| crystal | symmetry | case | method | result | measured |
|---|---|---|---|---|---|
| cubic Ag2MgLa | Fm-3m | - | r2SCAN | net magnetic moment μ 0.00 Bohr magnetons per atom | - |
| triclinic C5H10O3Se2 | P1 | - | r2SCAN+D4 | ΔE_f -0.29 eV per atom | - |
| ullmannite-type PdSbSe | - | - | r2SCAN | solar-weighted absorptance of a planar surface 47 %; localized surface plasmon resonance quality factor −ε_1/ε_2 at 633 nm 0.00; optical reflectivity at a wavelength of 633 nm 47 %; luminous transmittance in daylight (10 nm film) 29 %; reflectance difference between polarizations at 633 nm 0 points; imaginary part of the interband dielectric function averaged over 800–2500 nm 33.1 | - |
| Ba | Im-3m | at 1.5 GPa | revTPSS | mean atomic volume 53.5 Å^3/atom | Ba (Im-3m) at ambient pressure: volume = 63.44 Å³/atom (300 K, diffraction) |